## Ca2CoNbO6 (space group P21/c)
r2SCAN+U results
calculated Eg^dir: 2.37 eV

## trigonal Sr3MgNb2O9 (space group P-3m1)
r2SCAN meta-GGA results
remark: has imaginary modes; without LO-TO splitting
highest Γ-point phonon frequency: 854 1/cm

## tetragonal NaGdCr2O8 (space group I-4m2)
r2SCAN meta-GGA results
hole effective mass in the ab plane: 4.3 m_e
c-axis hole effective mass: 10 m_e

## hexagonal Ca3Pt2In3 (space group P-62m), (10-10) surface plane, 6.4 Å film
HSEsol results
electron work function: 3.0 eV

## Al3As2Sb (space group P3m1), at 1 GPa
DFT (PBEsol) results
lowest Γ-point phonon frequency excluding acoustic modes (imaginary reported as negative): 34.22 1/cm
mean κ_lat (T = 300 K): 20.47 W/m-K
phonon thermal conductivity perpendicular to the c-axis at 300 K: 24.99 W/m-K
lattice thermal conductivity (κxx + κyy + κzz)/3 at 300 K with one isotope per element: 20.59 W/m-K

## orthorhombic Ba2RhZn3 (space group Fmmm)
r2SCAN meta-GGA results
reflectance (λ = 450 nm): 53 %
reflectance (λ = 550 nm): 56 %
reflectance (λ = 633 nm): 57 %
reflectance (λ = 650 nm): 57 %

## triclinic CsCaCo2Cl8 (space group P-1)
r2SCAN+U+rVV10 results
principal component of the electric field gradient at the cesium site: 2.26 ×10²¹ V/m²
cesium electric field gradient (EFG) asymmetry parameter: 0.35
Cs quadrupolar coupling magnitude: 0.188 MHz
max. NQR freq. (Cs): 0.040 MHz
principal component of the electric field gradient at the calcium site: -0.29 ×10²¹ V/m²
calcium electric field gradient (EFG) asymmetry parameter: 0.52

## tetragonal LiLaOTe (space group P4/nmm)
r2SCAN meta-GGA results
me*: 1.20 m_e

## C5H3AgBrNO3S (space group C2/c)
r2SCAN+rVV10 results
atomic volume: 12 Å³ per atom
experiment: volume 12.77 Å³/atom (296 K, diffraction)

## Ca3Gd4O9 (space group R3)
r2SCAN shifted to the HSE06 gap results
long-wavelength limit of the optical refractive index n∞: 1.90
electronic part of the relative permittivity (εel): 3.59
589 nm refractive index: 1.93
birefringence in the long-wavelength limit: 0.009
birefringence at a wavelength of 589 nm: 0.009
Abbe number Vd: 41

## orthorhombic Ta3W3B4 (space group Amm2)
r2SCAN meta-GGA results
real part ε1 of the complex permittivity for 633 nm light: 2.6
imaginary part of the relative permittivity at 633 nm: 24

## GeAsTe3 (space group P-31m)
r2SCAN and r2SCAN+rVV10 results
electronic part of the relative permittivity (εel): 19.7
ionic contribution to the dielectric constant: 50.4
real part of the refractive index: 4.44
birefringence: 1.442
sub-bandgap reflectance: 0.400
electronic polarizability αe: 31.3 Å³ per formula unit

## Tb2O2(CO3) (space group Cmcm)
r2SCAN shifted to the HSE06 gap results
remark: 4f levels left out
optical absorption edge at 1 μm⁻¹ (direct transitions only): 6.45 eV
calculated absorption onset energy minus bandgap: 0.50 eV
optical absorption edge at 10 μm⁻¹ (direct transitions only): 7.19 eV
coefficient of direct absorption for 589 nm light: 0.00 per μm
ideal solar conversion efficiency of a 0.5 micron thick PV cell without phonon-assisted absorption: 0.0 %

## monoclinic CH6MnN10 (space group P21/c)
r2SCAN+rVV10 results
rigidity modulus: 10.3 GPa
tensile modulus: 26.7 GPa
Poisson's coefficient ν: 0.30
D_calc: 1.89 g/cc
bulk modulus B: 21.3 GPa
universal anisotropic index: 0.70

## tetragonal AgInSnO4 (space group I-4)
r2SCAN+D3(BJ) results
remark: doubtful: it relaxed to a cell whose proportions differ from the given one's by over 8%
calculated direct band gap: 0.770 eV

## Hf2TiPd4As4 (space group Pm), holes
HSE06 with spin–orbit coupling results
Seebeck coefficient at 300 K and a carrier concentration of 1e+18 cm⁻³: 2 μV K⁻¹
Seebeck coefficient at 300 K and a carrier concentration of 1e+19 cm⁻³: 3 μV K⁻¹
Seebeck coefficient at 300 K and a carrier concentration of 1e+20 cm⁻³: 12 μV K⁻¹
Seebeck coefficient at 300 K and a carrier concentration of 1e+21 cm⁻³: 27 μV K⁻¹

## C12H12Br2CdN4O6 (space group Fdd2)
HSE06 hybrid DFT results
calculated band gap Eg: 2.9 eV

## orthorhombic BaMgF4 (space group Cmc21), Mg-site Fe (Fe_Mg)
r2SCAN with HSE06 band edges results
zero-phonon line energy E_ZPL for capture of a hole by the defect with charge 0: 4.94 eV
structural relaxation energy after a defect of charge 0 captures a hole: 1.87 eV
mean phonon energy Eph for capture of a hole by the 0 charge state: 50 meV
lower limit of the Huang-Rhys parameter for hole capture at q = 0: 37.2
luminescence band maximum for radiative capture of a hole by the defect with charge 0: 3.07 eV

## GeIrSe (space group P21)
r2SCAN meta-GGA results
Pugh's ratio B/G: 1.58
longitudinal sound velocity: 5.07 km/s
transverse wave speed cT: 2.97 km/s
average sound velocity: 3.29 km/s
ΘD: 373 K
κL,min: 0.89 W/m-K

## Pm-3m Sc3InN(100) on I4/mmm Sr4As2O(001)
r2SCAN+rVV10 with HSE06 band edges results
remark: this method failed a lab check: a barrier's change between two metals on one substrate
barrier height ΦBn: -0.0357 eV
barrier height ΦBp: 1.78 eV

## Bi2OF3 (space group Pn-3m)
r2SCAN+rVV10 results
majority-minus-minority spin polarisation of the current: 0.00 %
rms group velocity of electrons at the Fermi energy: 4.30 10⁵ m/s
minimum directional plasma frequency: 3.15 eV
ρ × λ: 22.1 10⁻¹⁶ Ω m²
(ρλ)_min (best transport axis): 22.1 10⁻¹⁶ Ω m²
ρ0λ along the worst transport axis: 22.1 10⁻¹⁶ Ω m²

## cubic Ca3Cu6Ga2 (space group Im-3m)
r2SCAN meta-GGA results
L* value: 80
colour parameter a*: 1
b* (CIELAB color): 9
CIELAB chroma: 9

## orthorhombic Ni5Ge (space group Cmmm), (010) surface plane, 15.5 Å film
PET-OMat-S (machine-learned potential) results
specific surface energy: 2.4 J m⁻²

## hexagonal Ba4Ta2O9(0001)/spinel ZnCr2O4(111)
r2SCAN+rVV10 with HSE06 band edges results
valence-band offset (Ba4Ta2O9 minus ZnCr2O4): -1.18 eV
conduction-band offset (Ba4Ta2O9 minus ZnCr2O4): 0.17 eV